* chalcopyrite copper gallium ditelluride (I-42d): DFT-r2SCAN electronic permittivity 11.68, lowest optical vibration at Γ 60 cm⁻¹, highest vibration at Γ, with the longitudinal shift 215 cm⁻¹, polar coupling factor 1/ε∞ − 1/ε0 0.0117; vs experiment: electronic permittivity = 8 (chalcopyrite, from refractive index squared)
* AgGa(SO4)2 (C2/m): DFT-HSE06 electronic permittivity 2.73, refractive index 1.65, birefringence 0.031, reflectance below the gap 0.061, electronic polarisability 12.9 Å³ per formula unit
* Sc4In2O9 (P-3c1): r²SCANh electronic permittivity 4.11, lowest optical vibration at Γ 90 cm⁻¹, highest vibration at Γ, with the longitudinal shift 705 cm⁻¹
* chalcopyrite ZnSiP2 (I-42d), on the r2SCAN structure: r²SCAN with independent particles and G0W0's gap electronic permittivity 8.83; vs experiment: electronic permittivity = 9.6 (in the basal plane)
* Tl3TaSe4 (thallium tantalum selenide) (I-43m): DFT-HSE06 electronic permittivity 7.09, refractive index 2.66, birefringence 0.000, reflectance below the gap 0.206, electronic polarisability 39.0 Å³ per formula unit
* KCu(CO3)F (Pmc2_1): r²SCAN and HSE06 electronic permittivity 2.63, ionic permittivity 3.14, refractive index 1.62, birefringence 0.152, reflectance below the gap 0.056, electronic polarisability 7.54 Å³ per formula unit
* GdO2 (C2/m): DFT-HSE06 electronic permittivity 3.83, refractive index 1.96, birefringence 0.099, reflectance below the gap 0.105, electronic polarisability 4.68 Å³ per formula unit
* Cu3TaSe2S2 (Cmm2): DFT-r2SCAN electronic permittivity 6.22, ionic permittivity 0.28, refractive index 2.49, birefringence 0.028, reflectance below the gap 0.183, electronic polarisability 26.3 Å³ per formula unit
* dittmarite-type KNiPO4·H2O: DFT-HSE06 electronic permittivity 2.64, refractive index 1.63, birefringence 0.057, reflectance below the gap 0.057, electronic polarisability 9.08 Å³ per formula unit
* Zr2N2Se (P6_3/mmc): DFT-r2SCAN electronic permittivity 9.33, ionic permittivity 13.6, refractive index 3.06, birefringence 0.095, reflectance below the gap 0.257, electronic polarisability 13.4 Å³ per formula unit
* Na2U2SiO8F2 (I4_1/amd): DFT-HSE06 electronic permittivity 2.73, refractive index 1.65, birefringence 0.049, reflectance below the gap 0.060, electronic polarisability 19.5 Å³ per formula unit
* Rb2Zn2O3 (C2/m): DFT-r2SCAN electronic permittivity 3.51, lowest optical vibration at Γ 72 cm⁻¹, highest vibration at Γ, with the longitudinal shift 697 cm⁻¹, lowest polar vibration 76 cm⁻¹, static birefringence 0.873
* ZnTe6O13 (R-3): DFT-r2SCAN electronic permittivity 4.90, ionic permittivity 21.3, refractive index 2.21, birefringence 0.131, reflectance below the gap 0.143, electronic polarisability 38.8 Å³ per formula unit
* C16H6O8Pb2 (C2/m): DFT-HSE06 electronic permittivity 3.60, refractive index 1.90, birefringence 0.444, reflectance below the gap 0.096, electronic polarisability 38.5 Å³ per formula unit
* Ag2NiMnO4 (P2/m): DFT-HSE06 electronic permittivity 7.03, refractive index 2.65, birefringence 0.206, reflectance below the gap 0.204, electronic polarisability 15.0 Å³ per formula unit
* 3R-copper aluminum dioxide: DFT-HSE06 electronic permittivity 4.56; vs experiment: electronic permittivity = 5.1 (single crystal, in the basal plane, fit to refractive-index dispersion from interference fringes)